Calculated properties

magnesium fluoride (100) on rhombohedral copper aluminum oxide (11$\bar{2}$0) | r2SCAN+rVV10 | work of separation 1.24 J/m² | shortest distance across 1.76 Å | interface dipole 1.27 eV
Ti$_{2}$HfN$_{3}$ (space group Immm, #71) | r2SCAN+DMFT at 600 K with no U on the anions | weight of the conductivity under 0.5 eV by DMFT, as a share of the bands' 91 % | daylight transmittance of a metal's 10 nm film by DMFT 68 % | solar absorptance of a flat surface by DMFT 27.4 % | absorption coefficient at 5000 nm by DMFT 65.3 per μm | reflectance at 5000 nm by DMFT 97 % | paramagnet's gap in DMFT's optics 0.0 eV
Sc$_{4}$BBi$_{2}$ (space group I4/mmm, #139), (1 0 1) slab, outermost layer Bi, subsurface Sc | r²SCAN | work function 4.00 eV
RhCaSi$_{3}$ (space group I4mm, #107) | HSE06 | computed band gap 0.00 eV
Hf$_{3}$Ge$_{2}$ (space group P4/mbm, #127), (001) biaxial strain, ε = -2.4% | HSEsol+SOC | density of states within about 0.2 eV of the Fermi level 0.471 states/eV per atom
CaAg3Al2 (space group Cmmm) | r²SCAN | field gradient Vzz (Ca) 1.82 ×10²¹ V/m² | field gradient's asymmetry (Ca) 0.44 | quadrupole coupling size (Ca) 1.80 MHz | highest NQR line (Ca) 0.378 MHz | field gradient Vzz (Al) 1.06 ×10²¹ V/m² | field gradient's asymmetry (Al) 0.77
LaBi2O4Cl (space group P21/c) | DD-r2SCANH with spin-orbit coupling | computed band gap 3.94 eV; vs observed: band gap = 2.79 eV (powder, optical absorption edge)
IrMg$_{2}$Si$_{2}$ (space group P4/mbm, #127) | GGA-PBEsol | density of states within about 0.4 eV of the Fermi level 0.182 states/eV per atom
CuLi$_{5}$S$_{3}$ (space group C2/c, #15) | r²SCAN | electron density of states mass 0.50 m_e | effective density of conduction states at 300 K 8.8e+18 per cm³ | distance to the next conduction band 0.00 eV | hole mass 1.3 m_e | hole density of states mass 2.4 m_e | effective density of valence states at 300 K 9.5e+19 per cm³
Si$_{2}$BP (space group I$\bar{4}$2d, #122) | HSE06 + spin-orbit coupling | undoped Seebeck coefficient (a, 600 K) -180 μV/K | undoped Seebeck coefficient (a, 900 K) -108 μV/K | undoped Seebeck coefficient (c, 600 K) 526 μV/K | undoped Seebeck coefficient (c, 900 K) 379 μV/K
ZrNbCAs (space group P-3m1), neutral As-on-C antisite (next to 6 Nb), 32-atom cell | MS0 | density of states within about 0.4 eV of the Fermi level 0.253 states/eV per atom
AgZn2InS4 (space group I-42m), Ag vacancy | DD-RSH-CAM (remark: further charges may be stable) | transition level above valence band (+1/-1) 0.13 eV | transition level below conduction band (+1/-1) 2.62 eV